When tetragonal Mg$_2$PdPt$_9$ (P4/mmm) is calculated with r2SCAN, the energy above hull is 0.0 meV/atom, the cohesive energy is 5.33 eV/atom, the states at Fermi level is 0.82 per eV per atom, the unenhanced Sommerfeld coefficient is 23.0 mJ/(mol K²), the density is 17.46 g/cm³ and the formation energy with spin-orbit coupling is -0.423 eV/atom.

When La2YTi (Pmmm) is calculated with PBEsol+DMFT, the electronic heat capacity coefficient γ is 17.840 mJ/(mol K²).

We ran r2SCAN on trigonal InAlPAs (P3m1) and found that its lowest optical phonon at the zone centre (negative if imaginary) is 64.70 cm⁻¹, its mean linear thermal expansion coefficient at 300 K is 4.372 10⁻⁶/K, its thermal expansion coefficient across the c axis at 300 K is 4.396 10⁻⁶/K, its thermal expansion coefficient along the c axis at 300 K is 4.324 10⁻⁶/K, its mean Grüneisen parameter at 300 K is 0.620 and its heat capacity at constant pressure at 300 K is 89.20 J/(mol K).

When orthorhombic CsNaTiO$_3$ (Cmcm) is calculated with r2SCAN, the vibrational entropy (50 K) is 16.2 J/(mol K), the vibrational entropy (100 K) is 46.8 J/(mol K), the vibrational entropy (200 K) is 103.8 J/(mol K), the vibrational entropy (298 K) is 148.8 J/(mol K), the vibrational entropy (600 K) is 241.8 J/(mol K) and the vibrational entropy (1000 K) is 315.6 J/(mol K).

We ran r²SCAN+rVV10 on monoclinic KLaSiSe$_4$ (P2$_1$) and found that its vibrational entropy (50 K) is 44.8 J/(mol K), its vibrational entropy (100 K) is 112.7 J/(mol K), its vibrational entropy (200 K) is 208.6 J/(mol K), its vibrational entropy (298 K) is 271.6 J/(mol K), its vibrational entropy (600 K) is 389.2 J/(mol K) and its vibrational entropy (1000 K) is 477.4 J/(mol K).

We ran harmonic phonons (r²SCAN+U, with PBEsol+U's Born charges) on tetragonal Cr$_3$O$_4$ (I4$_1$/amd) and found that its ratio of the lowest phonon gap's upper edge to its lower (1 if there is no gap) by r2SCAN+U is 1, its zero-point energy by r2SCAN+U is 72.3 meV per atom, its vibrational entropy at 298 K by r2SCAN+U is 112.0 J/(mol K) and its harmonic heat capacity at 298 K by r2SCAN+U is 128.8 J/(mol K).

We ran r2SCAN on rock-salt TiC (Fm-3m) and found that its volume at 300 K is 10.23 Å³/atom, its density at 300 K is 4.86 g/cm³, its static bulk modulus is 262 GPa, its bulk modulus at 0 K is 256 GPa, its bulk modulus at 300 K is 254 GPa and its heat capacity at constant pressure at 300 K is 34.6 J/(mol K). Measurements on TiC (Fm-3m) find a volume of 10.13 Å³/atom (diffraction), a density of 4.9 g/cm³ (whisker), a bulk modulus of 242 GPa (cubic, polycrystal, 293 K) and a heat capacity of 8.08 cal/(mol K) (298.15 K, low-temperature calorimetry).

When Li2CaGeO4 (I-42m) is calculated with r²SCAN, harmonic, the ratio of the lowest phonon gap's upper edge to its lower (1 if there is no gap) by r2SCAN is 1.21, the zero-point energy by r2SCAN is 73.3 meV per atom and the vibrational entropy at 298 K by r2SCAN is 133.6 J/(mol K).

We ran PBEsol+DMFT on 2H-VTe$_2$ (fixed TaTe$_2$ cell) and found that its electronic heat capacity coefficient γ is 22.785 mJ/(mol K²).

We ran r2SCAN on Ca6Au2S (P21/c) and found that its energy above hull is 82 meV/atom, its cohesive energy is 3.39 eV/atom, its states at Fermi level is 0.64 per eV per atom, its unenhanced Sommerfeld coefficient is 13.68 mJ/(mol K²), its density is 4.02 g/cm³ and its formation energy with spin-orbit coupling is -0.918 eV/atom.

We ran r2SCAN on orthorhombic Ba$_3$In$_2$Si$_3$ (Cmcm) and found that its energy above hull is 128 meV/atom, its cohesive energy is 3.54 eV/atom, its states at Fermi level is 0.21 per eV per atom, its unenhanced Sommerfeld coefficient is 3.92 mJ/(mol K²) and its density is 4.98 g/cm³.

When Rh₄PrB₄ (P4₂/nmc) is calculated with r2SCAN, the energy above hull is 60 meV/atom, the states at Fermi level is 0.52 per eV per atom, the unenhanced Sommerfeld coefficient is 10.98 mJ/(mol K²) and the density is 9.18 g/cm³.

We ran PBEsol+DMFT on cubic Ti$_2$MnFe (Fm-3m) and found that its electronic heat capacity coefficient γ is 13.996 mJ/(mol K²).

When tetragonal Hf$_2$N (P4$_2$/mnm) is calculated with r²SCAN, harmonic, the ratio of the lowest phonon gap's upper edge to its lower (1 if there is no gap) by r2SCAN is 2.1, the zero-point energy by r2SCAN is 48.2 meV per atom and the vibrational entropy at 298 K by r2SCAN is 82.5 J/(mol K).

When Sc2TiSe4 (Cmmm) (on the lattice of Sc2HfSe4) is calculated with PBEsol+DMFT, the electronic heat capacity coefficient γ is 25.935 mJ/(mol K²).

When orthorhombic MgZnPdO$_4$ (Imma) is calculated with r2SCAN, the vibrational entropy (50 K) is 4.9 J/(mol K), the vibrational entropy (100 K) is 22.4 J/(mol K), the vibrational entropy (200 K) is 69.3 J/(mol K), the vibrational entropy (298 K) is 114.1 J/(mol K), the vibrational entropy (600 K) is 217.0 J/(mol K) and the vibrational entropy (1000 K) is 301.7 J/(mol K).